We ran r2SCAN meta-GGA on O3-NaScO2 and found that its Sc 3d PDOS per atom integrated over occupied states is 1.2, its centre of gravity of the occupied Sc 3d states with respect to the top of the valence band is -2.03 eV, its O 2p PDOS per atom integrated over occupied states is 5.1 and its centre of gravity of the occupied O 2p states with respect to the top of the valence band is -1.51 eV.
We ran DFT (PBEsol) on GaSi5 in P-3m1 and found that its mean density of states in a window of roughly ±0.2 eV centred on E_F is 0.444 states/eV per atom, its unscreened plasma energy averaged over polarisation directions is 13.44 eV, its basal-plane Drude plasma energy ħω_p is 14.04 eV, its Drude plasma frequency for light polarized along c is 12.15 eV, its orientationally averaged ρλ figure of merit is 4.362 10⁻¹⁶ Ω m² and its ρλ perpendicular to the c-axis is 4.044 10⁻¹⁶ Ω m².
When YLuTi2O7 in C2 is calculated with r2SCAN meta-GGA, the ⟨d⟩ from the Ti site to its 4 NNs is 1.839 Å.
We ran HSE06 hybrid DFT on half-Heusler titanium nickel tin in F-43m and found that its formation energy from the elements is -0.6 eV/atom.
In the lab, BaGe7P12 (R-3) shows a band gap of 1.6 eV (powder, diffuse reflectance). When BaGe7P12 in R-3 is calculated with r2SCAN meta-GGA, the theoretical band gap is 1.3 eV.
We ran HSE06 hybrid DFT on α-VTeO4 and found that its theoretical E_g^dir is 3.47 eV and its theoretical band-gap energy (incl. SOC) is 3.40 eV.
We ran HSE06 hybrid DFT on CsKNpO4 in I4mm and found that its theoretical E_g^dir is 3.45 eV.
When Gd2AsO5 in P4/n is calculated with r2SCAN meta-GGA, the bulk modulus is 151 GPa.
When Bi2TeO6 in Cmce is calculated with r2SCAN meta-GGA (remark: has imaginary modes), the high-frequency dielectric constant is 5.42, the optical index n is 2.33, the double refraction is 0.115, the normal-incidence reflectance below the band gap is 0.159, the α_e is 17.2 Å³ per formula unit and the largest ω_LO among the polar modes is 774 cm⁻¹.
We ran r2SCAN meta-GGA on wurtzite-derived Zn3WN4 and found that its r2SCAN phonon thermal conductivity in the a direction at room temperature from Boltzmann transport theory is 36.89 W/(m K), its lattice thermal conductivity along the b axis at room temperature (BTE, r2SCAN) is 33.15 W/(m K), its c-axis phonon thermal conductivity κ_ph at room temperature (Boltzmann transport equation, r²SCAN meta-GGA) is 41.30 W/(m K), its r2SCAN BTE mean free path Λ_50 at 50% thermal conductivity accumulation at room temperature is 213.3 nm, its average LTC at room temperature excluding isotope scattering, from r2SCAN Boltzmann transport calculations is 42.02 W/(m K) and its relative weight of four-phonon processes in the scattering of heat-conducting phonons at room temperature (r2SCAN Boltzmann transport) is 8.2 %.
We ran r2SCAN meta-GGA on Ca5PuS6 in C2/m and found that its magnitude of m_s(Pu) with SOC is 4.91 μB and its total m_s (with SOC) is 5.58 μB per formula unit.
We ran r2SCAN meta-GGA on YAu8In2 in C2/m and found that its ω_p is 5.23 eV, its rms Fermi velocity ⟨v_F²⟩^(1/2) is 8.21 ×10⁵ m/s, its product of resistivity and mean free path is 15.6 ×10⁻¹⁶ Ω m², its plasma frequency along the direction where it is lowest is 4.35 eV, its largest principal value of ω_p is 5.96 eV and its ρλ product along the best axis is 12.5 ×10⁻¹⁶ Ω m².
We ran r2SCAN meta-GGA on La2PdScO6 in C2/m and found that its elastic modulus c44 is 59.3 GPa, its elastic modulus c55 is 77.4 GPa, its elastic modulus c66 is 54.5 GPa, its elastic modulus c15 is -30.7 GPa, its elastic modulus c25 is -29.6 GPa and its elastic modulus c35 is -21.3 GPa.
When Ti3B2N2 in R-3m is calculated with r2SCAN meta-GGA, the crystal density is 5.05 g/cm³, the energy relative to competing phases is 35 meV atom⁻¹, the cohesion energy is 6.70 eV/atom and the DOS at the Fermi level is 0.24 per eV per atom.
When LaPt2Zn in Pmmn is calculated with r2SCAN meta-GGA, the DOS(E_F) (with SOC) is 0.36 per eV per atom and the cohesive energy including spin-orbit coupling is 4.84 eV/atom.
When tau7-Fe2Al3Si3 is calculated with r2SCAN meta-GGA, the density of states at the Fermi energy is 0.24 per eV per atom.
When ordered Ta0.25Nb0.75N (11-21) in P-6 is calculated with r2SCAN meta-GGA, the surface energy per unit area is 2.6 J/m².
We ran r2SCAN meta-GGA on Mn2Co2NiPtGa2 in P-4m2 and found that its net magnetic moment μ is 1.3 μB/atom.
When KMnCrCl6 in P-31c is calculated with r2SCAN+U+rVV10, the VBM offset between the two spin channels is 1.05 eV and the width of the fully spin-polarized energy window above the CBM is 1.27 eV.
We ran r2SCAN+rVV10 on InNbO3 in R-3 and found that its formation energy from the elements is -2.3 eV/atom.
When AgAu2Zn in Cmmm is calculated with r2SCAN meta-GGA, the formation energy from the elements is -0.1 eV/atom.
When ScZnAl in Imma is calculated with r2SCAN meta-GGA, the ε′(633 nm) is -2.8 and the imaginary part of the dielectric function at 633 nm is 16.
When Hf2SnS2Se4 in P3m1 ((0001) biaxial strain, ε_∥ = +3%, ε_⊥ = 0) is calculated with r2SCAN+D3(BJ), the lowest zone-centre optic mode frequency (negative when imaginary) is 15.08 cm⁻¹.
We ran r2SCAN+rVV10 on Ba2FeSe3 in Pnma and found that its electron DOS mass m_de is 14 mₑ, its conduction-band effective DOS at room temperature is 1.3e+21 per cm³, its separation between the lowest conduction band and the next one of the same spin is 0.00 eV, its hole effective mass is 9.2 mₑ, its hole density-of-states effective mass is 6.8 mₑ and its effective DOS N_v (T = 300 K) is 4.5e+20 per cm³.